Computed values

Sc-Ag-In compound Sc2Ag2In [P4/mbm] by DFT (r2SCAN) -> electronic DOS at the Fermi energy 0.63 per eV per atom
La3PuO8 [Cmcm] by r2SCAN+U -> mean Bader basin volume V_Bader of La 18.5 Å3, mean Bader basin volume V_Bader of Pu 12.8 Å3, mean Bader basin volume V_Bader of O 13.7 Å3
La-Pt-Ga compound La2PtGa7 [P-4m2] by DFT (r2SCAN) -> CIELAB lightness L* 83, CIELAB a* 0.00, colour coordinate b* 4, CIELAB chroma 4
monoclinic Ga2O3, gallium vacancy defect, lattice site 4i, frac. coords [0.09, 0, 0.29] by r2SCAN with HSE06 band edges (remark: further charges may be stable) -> 0–0 transition energy for electron capture starting from charge state -2 2.16 eV, average phonon energy ⟨ħω⟩ for electron trapping at a defect of charge -2 59 meV
LaScS2 [P4/mmm] by DFT (r2SCAN) -> DOS near E_F (about ±0.2 eV) 0.655 states/eV per atom, average band velocity magnitude at E_F 5.603 10⁵ m/s, directionally averaged bare plasma frequency 5.553 eV, Drude ħω_p (ab-plane component) 5.543 eV, intraband plasma energy for polarisation parallel to the c axis 5.574 eV, bulk resistivity × MFP, directional mean 10.58 10⁻¹⁶ Ω m²
Ca-Mg-Ir compound Ca2Mg3Ir2 [C2/m] by DFT (r2SCAN) -> imaginary part of the interband dielectric function at 3 eV 9.3, imaginary part of the interband dielectric function at 5 eV 4.0
(10-14) calcite-type VBO3 surface [R-3c], outermost layer O, subsurface VBO by r2SCAN+U -> surface energy per unit area 1.0 J/m2
tin carbide SnC [P3m1] by TPSS -> DOS near E_F (about ±0.2 eV) 0.218 states/eV per atom
tungsten oxide WO3 [P-421m], lithium in an interstitial position by hybrid DFT (HSE06) (remark: The perfect crystal gains by a distortion that a defect or a carrier set off in another calculation, so it is probably unstable at 0 K, and these numbers are for the undistorted form) -> transition level ε(+1/0) measured from the VBM 2.47 eV, transition level ε(+1/0) measured down from the CBM 0.01 eV
Mg-Rh-In compound Mg3Rh3In [R-3m] by DFT (r2SCAN) -> volume-normalised absorption cross-section of a small spherical particle in water over 400–700 nm 20 μm²/μm³, volume-normalised absorption cross-section of a small spherical particle in water over 700–1350 nm 5.1 μm²/μm³
potassium actinium uranium sulfide K3Ac3US8 [R-3m] by r2SCAN+rVV10 shifted to the HSE06 gap -> RI at 589 nm (polarization ⊥ c) 2.08, refractive index n in the crystallographic c direction at λ = 589 nm 1.94
C10H8AgN3O2 [P2/c] by r2SCAN+rVV10 -> elastic constant C46 -2.9 GPa
Cu2ZnSiTe2Se2 [Fmm2], absolute temperature 300 K by DFT (r2SCAN) -> lattice thermal conductivity κ_L of an individual 100 nm crystallite along the a axis 2.8 W/mK, b-axis lattice thermal conductivity of a single 100 nm grain 2.9 W/mK, phonon thermal conductivity in the c direction inside one 100 nm grain 2.2 W/mK
InGeTe [R-3m] by r2SCAN+rVV10 -> shortest Ge–Ge bond length 2.54 Å, minimum indium–germanium bond distance d_min 2.62 Å, minimum indium–tellurium bond distance d_min 2.81 Å
indium niobium oxide In2NbO3 [P21] by DFT (r2SCAN) -> density 6.09 g/cm3, cohesive energy (E_coh) 5.22 eV atom⁻¹, total density of states (TDOS) at E_F 0.11 per eV per atom
L10 PdZn [P4/mmm] by DFT (r2SCAN) -> atomic volume 14 A^3/atom [observed: volume = 14.06 Å³/atom (diffraction)]